crystal, symmetry, case, experimental value, theory, remark, result
HgInAlSe4, I-4, -, -, r²SCAN+rVV10, -, hull distance 2 meV/atom; cohesion energy 3.26 eV per atom; ρ 5.71 g/cm³; formation energy per atom including spin-orbit coupling -0.696 eV per atom
MnRh2Ir5, "I4/mmm, No. 139", -, -, DFT (r2SCAN), -, modulus of the Mn atomic spin moment with SO coupling 3.38 Bohr magnetons; modulus of the Rh atomic spin moment with SO coupling 0.27 Bohr magnetons; modulus of the Ir atomic spin moment with SO coupling 0.14 Bohr magnetons; net spin moment μ_S from a spin-orbit calculation 2.13 μB per formula unit
Ce3PdPt2Sn3, "P-62m, No. 189", -, -, DFT (r2SCAN), -, mean Bader atomic volume of cerium 20.7 Å3; mean Bader atomic volume of palladium 21.2 Å3; mean Bader atomic volume of platinum 27.1 Å3; mean Bader atomic volume of tin 23.9 Å3
SrBi2O4, "C2/m, No. 12", "O vacancy (V_{O}), Wyckoff site 4i, x = 0.33, y = 0, z = 0.58", -, DD-RSH-CAM, -, "zero-phonon line (ZPL) for hole capture at q = +1 2.78 eV; relaxation energy E_rel (hole capture, initial charge +1) 1.93 eV; ⟨ħω⟩ (h⁺ capture, initial q = +1) 29 meV; Huang–Rhys factor S (lower bound, hole capture, q = +1) 66.6; classical barrier for nonradiative hole capture in charge state +1 0.10 eV; peak emission energy E_em for hole capture at charge +1 (if radiative) 0.86 eV"
Pt8Cu2Al, "C2/m, No. 12", -, -, DFT (r2SCAN), -, reflectance (λ = 450 nm) 64 %; reflectance (λ = 550 nm) 69 %; reflectance (λ = 633 nm) 70 %; reflectance (λ = 650 nm) 70 %
KMg(NH)(NH2), "Pnma, No. 62", -, "volume 12.10 Å³/atom (298 K, diffraction)", DFT (r2SCAN), -, mean atomic volume 12.0 A^3/atom
Mn4CuS8 (001), "F-43m, No. 216", 13.8 Å thick film, -, HSEsol, not the ground state; doubtful: this k-mesh is coarse for a metal, vacuum work function 5.74 eV
"I-42d CuInS2(110) covered by Pnma LaScO3(001), fit 2", -, -, -, r²SCAN+rVV10, -, ideal work of separation 1.08 J/m2; closest atomic contact across the interface 2.14 Å; interface dipole potential step ΔV -0.651 eV
P3221 SiO2(10-10) on Pnma CaTiO3(100), -, -, -, r²SCAN+rVV10, -, closest atomic contact across the interface 1.60 Å
V3NbFe2, "P4/mmm, No. 123", -, -, DFT (r2SCAN), doubtful, calculated energy gap 0.00 eV
La3AgSiS7, "P63, No. 173", "Sr on the Ag site (Sr_{Ag}), in the growth limit that most favours this defect", -, r²SCAN with HSE06 band edges, -, E_form (E_F at midgap) 1.84 eV
AgGaAl4S8, "P-42m, No. 111", -, -, r²SCAN shifted to the HSE06 gap, -, RI at 589 nm (polarization ⊥ c) 2.26; refractive index along the c axis at 589 nm 2.31
CoMn2O6, "C2/m, No. 12", at T = 300 K, -, r²SCAN+U+rVV10, -, lattice contribution to the thermal conductivity 110 W/(m K); κ_L (isotopically pure) 120 W/(m K); lattice thermal conductivity at a crystallite size of 100 nm 54 W/(m K); phonon thermal diffusivity D_ph 42 mm²/s; volumetric specific heat at constant volume 2.74 MJ/(m³ K); heat-capacity-weighted anharmonic linewidth (% of frequency) 0.32
TlRhUSe3, "Cmcm, No. 63", -, -, r²SCAN+rVV10, -, density of states at the Fermi level with spin-orbit coupling 0.39 per eV per atom
Na2CrHf2S6, "C2/m, No. 12", -, -, DFT (r2SCAN), -, absolute value of eQV_zz/h at the chromium nucleus 24.4 MHz; position of the highest-frequency peak in the chromium NQR spectrum 12.4 MHz; V_zz(Hf) -5.22 ×10²¹ V/m²; EFG asymmetry parameter η at the Hf site 0.45; absolute value of eQV_zz/h at the hafnium nucleus 425 MHz; position of the highest-frequency peak in the hafnium NQR spectrum 89.2 MHz
La3Mo4O16F, P-1, "O on F's site, in the growth that favours it most", -, r²SCAN with HSE06 band edges, -, E_form (E_F at midgap) 1.13 eV